Laboratory data

ScGeAu (P63mc, Z = 2, diffraction) | lab-measured | unit cell volume 110 Å³
C5H3ClNO (P21/c, 44 atoms per cell, 173 K, diffraction) | lab-measured | unit cell volume 516.4 Å³
PbH4C4O6 (P212121, 60 atoms per cell, 296 K, diffraction) | lab-measured | unit cell volume 589.3 Å³
B (R-3m, hexagonal axes, 36 atoms per cell, powder X-ray diffraction) | lab-measured | unit cell volume 263.2 Å³
SrNbO3 (Pnma, 20 atoms per cell, diffraction) | lab-measured | unit cell volume 261.4 Å³
Pr2Zn5Sn (Cmcm, Z = 4, 200 K, diffraction) | lab-measured | unit cell volume 672.7 Å³
BaYb2NiO5 (Pnma, 36 atoms per cell, diffraction) | lab-measured | unit cell volume 476.2 Å³
MnAlF5 (Ama2, 28 atoms per cell, diffraction) | lab-measured | unit cell volume 336.4 Å³
Cs2KHoCl6 (elpasolite (cubic K2NaAlF6 type), Fm-3m, Z = 4, powder X-ray diffraction) | lab-measured | unit cell volume 1374 Å³
C3H5O2N7 (Cc, 68 atoms per cell, 173 K, diffraction) | lab-measured | unit cell volume 663.1 Å³
KAgF3 (orthorhombic distorted perovskite, Pnma, Z = 4, 2 K, Pnma setting, powder neutron diffraction) | lab-measured | unit cell volume 320.9 Å³
WC (hexagonal, P-6m2, Z = 1) | lab-measured | unit cell volume 20.94 Å³